barite (BaSO4): calculated and measured properties

Young's modulus. Calculations give 30.7 GPa with B3LYP, 54 GPa with r2SCAN, 42.8 GPa with HSE06, 29.3 GPa with PBE, 55.3 GPa with vdW-DF3-opt2, 47.8 GPa with HSEsol, 55.5 GPa with r2SCANh, 44.1 GPa with PBE0, 52 GPa with LAK, 56.2 GPa with HSE06+D3, 51.5 GPa with LDA, 54.2 GPa with vdW-DF-cx, 48.7 GPa with vdW-DF2 and 38 GPa with PBEsol. Experiment gives 57.8 GPa (barite, polycrystal, natural massive barite).

Shear modulus. Calculations give 20.5 GPa with vdW-DF3-opt2, 10.4 GPa with PBE, 20.7 GPa with optB88-vdW, 16.2 GPa with PBE0, 18.8 GPa with LDA, 21.7 GPa with r2SCAN+D4, 15.7 GPa with HSE06, 14 GPa with PBEsol, 16.9 GPa with BEEF-vdW, 20 GPa with r2SCAN, 20 GPa with rVV10, 21.2 GPa with r2SCAN0, 18 GPa with vdW-DF2 and 20.6 GPa with r2SCANh. In the lab it is 23.8 GPa (barite, isotropic polycrystalline average), 22.3 GPa (barite, isotropic polycrystalline average), 23.2 GPa (barite, single crystal, 298 K, isotropic average) and 22.8 GPa (barite, isotropic polycrystal average).

Cohesive energy. Calculations give 5.09 eV/atom with diffusion Monte Carlo on cohesion (with LDA's fixed nodes), 4.83 eV/atom with RPA, on the r2SCAN structure, 5.15 eV/atom with r2SCAN, 5.3 eV/atom with r2SCAN+rVV10 and 5.09 eV/atom with diffusion Monte Carlo, on the r2SCAN structure. In the lab it is 2929 kJ/mol, or 5.06 eV per atom (298 K, enthalpy of atomisation at 298.15 K).

Lattice thermal conductivity at 300 K. Calculations give 0.8 W/(m K) with Boltzmann equation in r2SCAN. In the lab it is 1.33 W/(m K) (thermal conductivity, barite, polycrystal, 298 K), 1.72 W/(m K) (thermal conductivity, barite, single crystal, 273 K, crystal orientation unknown) and 1.31 W/(m K) (thermal conductivity, barite, 293 K).

Static dielectric constant. Calculations give 14.2 with PBEsol, 13.7 with PBE0, 10.5 with r2SCAN+D4, 11 with HSE06+D3, 13.2 with revPBE+D3, 10.4 with r2SCAN0, 10.7 with r2SCANh, 11.6 with LDA, 11 with r2SCAN, 14 with HSE06, 9.92 with r2SCAN+rVV10, 10.3 with r2SCAN+D3, 13 with PBE+D3 and 14.6 with B3LYP. Experiment gives 12.25 (principal axis II), 7.7 (barite, single crystal, principal axis 3) and 7.3 (barite, powder, mineral filler grade).

Poisson's ratio. Calculations give 0.363 with PBE0, 0.367 with HSE06, 0.402 with PBE, 0.363 with revTPSS, 0.344 with HSE06+D3, 0.345 with optB88-vdW, 0.384 with PBEsol, 0.339 with BEEF-vdW, 0.344 with r2SCANh, 0.374 with LDA, 0.321 with SCAN, 0.346 with r2SCAN, 0.353 with rVV10 and 0.399 with B3LYP. Experiment gives 0.31 (barite, isotropic polycrystalline average), 0.33 (barite, isotropic polycrystalline average), 0.32 (barite, isotropic polycrystalline average) and 0.318 (295 K, Voigt-Reuss-Hill average of measured elastic constants).

Bulk modulus. Calculations give 57.5 GPa with PBEsol, 61.4 GPa with r2SCAN+D3, 59.7 GPa with HSEsol, 62.7 GPa with LAK, 68.2 GPa with LDA, 49.8 GPa with PBE, 53.7 GPa with PBE0, 61.2 GPa with rVV10, 51.3 GPa with PET-MAD, Reuss's bound at 300 K, on a structure that the potential relaxed and DFT didn't, 50.8 GPa with B3LYP, 51.5 GPa with revPBE+D3, 53.4 GPa with HSE06, 58.1 GPa with vdW-DF-cx and 58.6 GPa with r2SCAN. In the lab it is 58.8 GPa (barite, single crystal, 298 K, Reuss value from single-crystal elastic constants).

Volume. Calculations give 15.8 Å³/atom with revPBE, 14.72 Å³/atom with HSE06, 14.51 Å³/atom with optB88-vdW, 14.21 Å³/atom with r2SCAN+rVV10, 15.08 Å³/atom with PBE, 14.11 Å³/atom with HSEsol, 14.69 Å³/atom with PBE0, 14.25 Å³/atom with PBEsol, 15.2 Å³/atom with PET-OMat (a learned potential that was trained on PBE), at its own relaxed structure and not DFT's, 15.73 Å³/atom with BLYP, 14.52 Å³/atom with r2SCAN, 15.37 Å³/atom with BEEF-vdW, 15.23 Å³/atom with MACE-MPA-0 (a learned potential that was trained on PBE), at its own relaxed structure and not DFT's and 15.22 Å³/atom with B3LYP. Experiment gives 14.46 Å³/atom (diffraction), 14.44 Å³/atom (293 K, diffraction) and 14.45 Å³/atom (diffraction).

Formation energy. Calculations give -2.407 eV/atom with SevenNet-0+D3(BJ) (machine-learned potential), -2.26 eV/atom with revPBE+D3, -2.453 eV/atom with r2SCAN, -2.185 eV/atom with BLYP, -2.182 eV/atom with MACE-MPA-0 (a learned potential that was trained on PBE), at its own relaxed structure and not DFT's, -2.355 eV/atom with PBEsol, -2.44 eV/atom with RPA, on the r2SCAN structure, -2.51 eV/atom with r2SCAN+D3(BJ)-ATM, -2.235 eV/atom with PBE, -2.407 eV/atom with optB88-vdW, -2.265 eV/atom with BEEF-vdW, -2.35 eV/atom with HSE06, -2.494 eV/atom with SCAN and -2.265 eV/atom with BEEF-vdW, with its ensemble's spread. In the lab it is -1465 kJ/mol, or -2.531 eV/atom (formation enthalpy, 298.15 K), -1473 kJ/mol, or -2.544 eV/atom (formation enthalpy, barite, 298 K), -1473.2 kJ/mol, or -2.5448 eV/atom (formation enthalpy, 298 K) and -1493 kJ/mol, or -2.579 eV/atom (formation enthalpy, 298 K).

Highest zone-center phonon (calculated without LO-TO splitting). Calculations give 1224 cm⁻¹ with r2SCAN. In the lab it is 1167 cm⁻¹ (Raman) and 1166 cm⁻¹ (295 K, Raman spectroscopy).